First-principles data

Y3Se2 in R-3c, (10-11) surface, 5.7 Å film; DFT-HSE06 (remark: doubtful: it includes the strain energy of another functional's geometry); surface energy per unit area 0.77 J m-2
Ca₂PtZn₂ intermetallic in C2/m; DFT-r2SCAN; enthalpy of formation -0.61 eV atom⁻¹
Sr₂GdMoO₆ (strontium gadolinium molybdenum oxide) in P2₁/c; r2SCAN+U; elastic stiffness constant C46 7.9 GPa
K₂SeBr₆ (potassium hexabromoselenate(IV)) in P4/mnc; r2SCAN+rVV10 (remark: has imaginary modes); largest imaginary phonon frequency -15 1/cm; upper limit of the phonon spectrum 253 1/cm; highest long-wavelength LO phonon frequency ωLO 252 1/cm
chalcopyrite zinc germanium diphosphide in I4̄2d; DFT-PBE; bulk elastic modulus 74 GPa [experimental value: bulk modulus = 79 GPa (energy-dispersive x-ray diffraction in a diamond anvil cell)]
1L-ZrSe₂/HfTe₂; r2SCAN+rVV10; rigid work of separation 0.245 J m-2; vertical distance between the monolayer and the surface 3.51 Å; contact work function 4.86 eV; E_vac(with sheet) − E_vac(without sheet) 0.344 eV
La₂BiCuSe₅ (lanthanum bismuth copper selenide) in Cmc2₁; r2SCAN+rVV10; rigidity modulus 31.9 GPa; E-modulus 83.2 GPa; Poisson's ratio 0.30; ρ 6.93 g/cc; K 70.2 GPa; elastic anisotropy index Aᵁ 0.57
Mg₃(AsO₄)₂ (trimagnesium diarsenate) in Cmce; DFT-r2SCAN; conduction-band effective mass along b 0.39 m_0; electron effective mass along c 0.43 m_0; a-axis electron effective mass 0.44 m_0
Ti₂Ta₂Rh intermetallic in I4/mmm; DFT-r2SCAN; Ti 3d partial density of states at the Fermi level per eV per Ti atom 0.91; Ta 5d partial density of states at the Fermi level per eV per Ta atom 0.97; Rh 4d partial density of states at the Fermi level per eV per Rh atom 0.40
RbBa₂Ta₃O₁₀ (rubidium barium tantalum oxide) in P4/mmm; r2SCAN+rVV10; ρ 7.28 g/cc; formation energy with respect to competing phases 18 meV/atom; cohesive energy 6.89 eV atom⁻¹
C13H11N in Pc; r2SCAN+rVV10 shifted to the HSE06 gap; computed absorption onset relative to the band gap 0.11 eV; direct absorption onset at α = 10 μm⁻¹ 3.24 eV; direct absorption coefficient at 589 nm 0.00 per μm; ideal solar cell efficiency for a 0.5 μm thick absorber with direct absorption only 3.0 %
C₇H₉Cl₃GaN in P1̄; r2SCAN+rVV10; electric field gradient Vzz at N -3.53 ×10²¹ V/m²; EFG asymmetry parameter η at the N site 0.27; magnitude of the N quadrupole coupling constant 1.74 MHz; highest pure quadrupole resonance frequency of nitrogen 1.42 MHz; electric field gradient Vzz at Ga -1.02 ×10²¹ V/m²; EFG asymmetry parameter η at the Ga site 0.35